Computed values

We ran r²SCAN+rVV10 on tetragonal CoCrS2 [P-4m2] and found that its plasma frequency is 1.87 eV, its rms Fermi velocity is 3.16 ×10⁵ m/s, its resistivity times mean free path is 44.8 ×10⁻¹⁶ Ω m², its lowest plasma frequency is 0.04 eV, its highest plasma frequency is 2.29 eV and its resistivity times mean free path along best axis is 29.9 ×10⁻¹⁶ Ω m².

When triclinic Cu7Ag [P-1] is calculated with DFT-r2SCAN, the plasma frequency is 8.45 eV, the rms Fermi velocity is 10.9 ×10⁵ m/s, the resistivity times mean free path is 7.65 ×10⁻¹⁶ Ω m², the lowest plasma frequency is 8.11 eV, the highest plasma frequency is 8.69 eV and the resistivity times mean free path along best axis is 7.32 ×10⁻¹⁶ Ω m².

When cubic Pd2AuZn [Fm-3m] is calculated with DFT-r2SCAN, the plasma frequency is 5.69 eV, the rms Fermi velocity is 8.52 ×10⁵ m/s and the resistivity times mean free path is 15.3 ×10⁻¹⁶ Ω m².

We ran DFT-r2SCAN on CaYZn10 [Pmmm] and found that its plasma frequency is 5.19 eV, its rms Fermi velocity is 7.69 ×10⁵ m/s, its resistivity times mean free path is 15.0 ×10⁻¹⁶ Ω m², its lowest plasma frequency is 4.34 eV, its highest plasma frequency is 6.02 eV and its resistivity times mean free path along best axis is 12.3 ×10⁻¹⁶ Ω m².

When tetragonal BaPtZn2P [I4mm] is calculated with DFT-r2SCAN, the plasma frequency is 4.72 eV, the rms Fermi velocity is 7.50 ×10⁵ m/s, the resistivity times mean free path is 16.8 ×10⁻¹⁶ Ω m², the lowest plasma frequency is 4.52 eV, the highest plasma frequency is 5.11 eV and the resistivity times mean free path along best axis is 15.0 ×10⁻¹⁶ Ω m².

We ran DFT-r2SCAN on tetragonal Hf2Pd9Sb [P4/mmm] and found that its plasma frequency is 2.51 eV, its rms Fermi velocity is 3.69 ×10⁵ m/s, its resistivity times mean free path is 31.4 ×10⁻¹⁶ Ω m², its lowest plasma frequency is 1.72 eV, its highest plasma frequency is 2.82 eV and its resistivity times mean free path along best axis is 24.8 ×10⁻¹⁶ Ω m².

When hcp Co [P63/mmc] is calculated with DFT-r2SCAN, the plasma frequency is 7.21 eV, the rms Fermi velocity is 5.17 ×10⁵ m/s, the resistivity times mean free path is 6.29 ×10⁻¹⁶ Ω m², the lowest plasma frequency is 6.91 eV, the highest plasma frequency is 7.78 eV and the resistivity times mean free path along best axis is 4.79 ×10⁻¹⁶ Ω m². Measurements on it find a plasma energy of 3.97 eV (Drude fit by eye to infrared optical constants). Measurements on Co (P63/mmc) find a product of resistivity and mean free path of 12.2 10⁻¹⁶ Ω m² (film, by Fuchs' model, Fuchs-Sondheimer fit of resistivity against thickness).

When monoclinic Ba2Au6SnSb [C2/m] is calculated with DFT-r2SCAN, the plasma frequency is 4.22 eV, the rms Fermi velocity is 7.20 ×10⁵ m/s, the resistivity times mean free path is 21.4 ×10⁻¹⁶ Ω m², the lowest plasma frequency is 2.88 eV, the highest plasma frequency is 5.66 eV and the resistivity times mean free path along best axis is 13.2 ×10⁻¹⁶ Ω m².

When Mg2RuGa6 [P-3m1] is calculated with DFT-r2SCAN, the plasma frequency is 4.13 eV, the rms Fermi velocity is 6.46 ×10⁵ m/s, the resistivity times mean free path is 20.0 ×10⁻¹⁶ Ω m², the lowest plasma frequency is 3.92 eV, the highest plasma frequency is 4.24 eV and the resistivity times mean free path along best axis is 19.4 ×10⁻¹⁶ Ω m².

We ran DFT-r2SCAN on tetragonal Zr2AgAl [I4/mmm] and found that its plasma frequency is 4.66 eV, its rms Fermi velocity is 4.59 ×10⁵ m/s, its resistivity times mean free path is 11.1 ×10⁻¹⁶ Ω m², its lowest plasma frequency is 3.92 eV, its highest plasma frequency is 4.99 eV and its resistivity times mean free path along best axis is 9.51 ×10⁻¹⁶ Ω m².

We ran DFT-r2SCAN on Y4ScMg5 [P4/mmm] and found that its plasma frequency is 3.11 eV, its rms Fermi velocity is 3.27 ×10⁵ m/s, its resistivity times mean free path is 18.9 ×10⁻¹⁶ Ω m², its lowest plasma frequency is 2.83 eV, its highest plasma frequency is 3.24 eV and its resistivity times mean free path along best axis is 17.0 ×10⁻¹⁶ Ω m².

When rhombohedral Ba2Pd6AlB [R-3m] is calculated with DFT-r2SCAN, the plasma frequency is 3.27 eV, the rms Fermi velocity is 4.38 ×10⁵ m/s, the resistivity times mean free path is 21.7 ×10⁻¹⁶ Ω m², the lowest plasma frequency is 2.57 eV, the highest plasma frequency is 3.57 eV and the resistivity times mean free path along best axis is 18.9 ×10⁻¹⁶ Ω m².

We ran DFT-r2SCAN on ZrMnCu4 [F-43m] and found that its plasma frequency is 4.20 eV, its rms Fermi velocity is 3.68 ×10⁵ m/s, its resistivity times mean free path is 10.9 ×10⁻¹⁶ Ω m² and its spin polarisation of current is 5 %.

When orthorhombic MgPt3Zn2 [Cmmm] is calculated with DFT-r2SCAN, the plasma frequency is 6.75 eV, the rms Fermi velocity is 10.8 ×10⁵ m/s, the resistivity times mean free path is 12.2 ×10⁻¹⁶ Ω m², the lowest plasma frequency is 6.20 eV, the highest plasma frequency is 7.66 eV and the resistivity times mean free path along best axis is 9.66 ×10⁻¹⁶ Ω m².

We ran DFT-r2SCAN on MgTi2In2 [P4/mbm] and found that its plasma frequency is 1.51 eV, its rms Fermi velocity is 1.84 ×10⁵ m/s, its resistivity times mean free path is 44.6 ×10⁻¹⁶ Ω m², its lowest plasma frequency is 1.49 eV, its highest plasma frequency is 1.54 eV and its resistivity times mean free path along best axis is 42.5 ×10⁻¹⁶ Ω m².

We ran DFT-r2SCAN on hexagonal V4InGaC2 [P-6m2] and found that its plasma frequency is 3.63 eV, its rms Fermi velocity is 3.21 ×10⁵ m/s, its resistivity times mean free path is 13.1 ×10⁻¹⁶ Ω m², its lowest plasma frequency is 2.54 eV, its highest plasma frequency is 4.07 eV and its resistivity times mean free path along best axis is 10.8 ×10⁻¹⁶ Ω m².

We ran DFT-r2SCAN on tetragonal Ni2PtCu [I-4m2] and found that its plasma frequency is 5.60 eV, its rms Fermi velocity is 4.22 ×10⁵ m/s, its resistivity times mean free path is 9.09 ×10⁻¹⁶ Ω m², its lowest plasma frequency is 5.26 eV, its highest plasma frequency is 5.77 eV and its resistivity times mean free path along best axis is 8.39 ×10⁻¹⁶ Ω m².

We ran DFT-r2SCAN on orthorhombic La2PN4 [Pnma] and found that its plasma frequency is 1.40 eV, its rms Fermi velocity is 1.54 ×10⁵ m/s, its resistivity times mean free path is 41.6 ×10⁻¹⁶ Ω m², its lowest plasma frequency is 1.10 eV, its highest plasma frequency is 1.66 eV and its resistivity times mean free path along best axis is 29.8 ×10⁻¹⁶ Ω m².

When tetragonal NbPd14Zn [P4/mmm] is calculated with DFT-r2SCAN, the plasma frequency is 3.80 eV, the rms Fermi velocity is 3.06 ×10⁵ m/s, the resistivity times mean free path is 13.0 ×10⁻¹⁶ Ω m², the lowest plasma frequency is 3.40 eV, the highest plasma frequency is 3.99 eV and the resistivity times mean free path along best axis is 12.4 ×10⁻¹⁶ Ω m².

We ran DFT-r2SCAN on orthorhombic Sr3In2Si2 [Immm] and found that its plasma frequency is 2.41 eV, its rms Fermi velocity is 5.11 ×10⁵ m/s, its resistivity times mean free path is 44.2 ×10⁻¹⁶ Ω m², its lowest plasma frequency is 0.90 eV, its highest plasma frequency is 3.04 eV and its resistivity times mean free path along best axis is 25.1 ×10⁻¹⁶ Ω m².

When Y5MgAu4 [P4/mmm] is calculated with DFT-r2SCAN, the plasma frequency is 4.47 eV, the rms Fermi velocity is 5.46 ×10⁵ m/s, the resistivity times mean free path is 14.2 ×10⁻¹⁶ Ω m², the lowest plasma frequency is 4.09 eV, the highest plasma frequency is 4.65 eV and the resistivity times mean free path along best axis is 13.3 ×10⁻¹⁶ Ω m².

When tetragonal BaCuAgGe2 [I-4m2] is calculated with DFT-r2SCAN, the plasma frequency is 5.31 eV, the rms Fermi velocity is 8.01 ×10⁵ m/s, the resistivity times mean free path is 14.3 ×10⁻¹⁶ Ω m², the lowest plasma frequency is 4.78 eV, the highest plasma frequency is 6.25 eV and the resistivity times mean free path along best axis is 11.4 ×10⁻¹⁶ Ω m².

When monoclinic Nd2B5 [C2/c] is calculated with DFT-r2SCAN, the plasma frequency is 1.98 eV, the rms Fermi velocity is 2.79 ×10⁵ m/s, the resistivity times mean free path is 38.6 ×10⁻¹⁶ Ω m², the lowest plasma frequency is 1.66 eV, the highest plasma frequency is 2.33 eV and the resistivity times mean free path along best axis is 28.1 ×10⁻¹⁶ Ω m².

We ran DFT-r2SCAN on orthorhombic ScPt3In2 [Cmmm] and found that its plasma frequency is 4.03 eV, its rms Fermi velocity is 6.37 ×10⁵ m/s, its resistivity times mean free path is 21.0 ×10⁻¹⁶ Ω m², its lowest plasma frequency is 2.15 eV, its highest plasma frequency is 5.77 eV and its resistivity times mean free path along best axis is 10.8 ×10⁻¹⁶ Ω m².